{"formula": "CrB-type ScSi", "sg": "Cmcm", "xc": "r²SCAN", "average linear thermal expansion coefficient at room temperature [×10⁻⁶ K⁻¹]": 9.3, "average linear CTE (300–1000 K) [×10⁻⁶ K⁻¹]": 10.3, "mean linear CTE at room temperature (full QHA) [×10⁻⁶ K⁻¹]": 9.7, "electronic component αe of the coefficient of thermal expansion [×10⁻⁶ K⁻¹]": 0.1, "mean Gruneisen coefficient γ(300 K)": 1.44, "(∂P/∂T)_V at room temperature [MPa/K]": 2.9, "experiment": "linear thermal expansion coefficient = 9.4 10⁻⁶/K (293 to 853 K)"}
{"formula": "Sn3Zr5B", "sg": "P63/mcm, #193", "xc": "r²SCAN", "average linear thermal expansion coefficient at room temperature [×10⁻⁶ K⁻¹]": 8.0, "average linear CTE (300–1000 K) [×10⁻⁶ K⁻¹]": 8.3, "mean linear CTE at room temperature (full QHA) [×10⁻⁶ K⁻¹]": 8.3, "mean Gruneisen coefficient γ(300 K)": 1.45, "(∂P/∂T)_V at room temperature [MPa/K]": 2.7, "ΔVZP/V_static [% of volume]": 0.30}
{"formula": "SnCr3N", "sg": "P-4m2, #115", "xc": "r²SCAN", "average linear thermal expansion coefficient at room temperature [×10⁻⁶ K⁻¹]": 11.2, "average linear CTE (300–1000 K) [×10⁻⁶ K⁻¹]": 12.3, "mean linear CTE at room temperature (full QHA) [×10⁻⁶ K⁻¹]": 11.8, "electronic component αe of the coefficient of thermal expansion [×10⁻⁶ K⁻¹]": -0.1, "mean Gruneisen coefficient γ(300 K)": 1.40, "(∂P/∂T)_V at room temperature [MPa/K]": 3.7}
{"formula": "X2-lutetium monosilicate", "xc": "r²SCAN", "average linear thermal expansion coefficient at room temperature [×10⁻⁶ K⁻¹]": 5.8, "average linear CTE (300–1000 K) [×10⁻⁶ K⁻¹]": 7.0, "mean linear CTE at room temperature (full QHA) [×10⁻⁶ K⁻¹]": 6.0, "mean Gruneisen coefficient γ(300 K)": 0.81, "(∂P/∂T)_V at room temperature [MPa/K]": 1.9, "ΔVZP/V_static [% of volume]": 0.63}
{"formula": "pyrochlore lutetium stannate", "xc": "r²SCAN", "average linear thermal expansion coefficient at room temperature [×10⁻⁶ K⁻¹]": 9.2, "average linear CTE (300–1000 K) [×10⁻⁶ K⁻¹]": 10.3, "mean linear CTE at room temperature (full QHA) [×10⁻⁶ K⁻¹]": 9.8, "mean Gruneisen coefficient γ(300 K)": 2.00, "(∂P/∂T)_V at room temperature [MPa/K]": 5.2, "ΔVZP/V_static [% of volume]": 0.64, "experiment": "linear thermal expansion coefficient = 8.97 10⁻⁶/K (powder, 298 to 1273 K, high-temperature X-ray diffraction)"}
{"formula": "ordered Hf0.5Ti0.5N", "sg": "P4/mmm, #123", "xc": "r²SCAN", "average linear thermal expansion coefficient at room temperature [×10⁻⁶ K⁻¹]": 7.0, "average linear CTE (300–1000 K) [×10⁻⁶ K⁻¹]": 8.3, "mean linear CTE at room temperature (full QHA) [×10⁻⁶ K⁻¹]": 7.3, "electronic component αe of the coefficient of thermal expansion [×10⁻⁶ K⁻¹]": 0.1, "mean Gruneisen coefficient γ(300 K)": 1.90, "(∂P/∂T)_V at room temperature [MPa/K]": 5.8}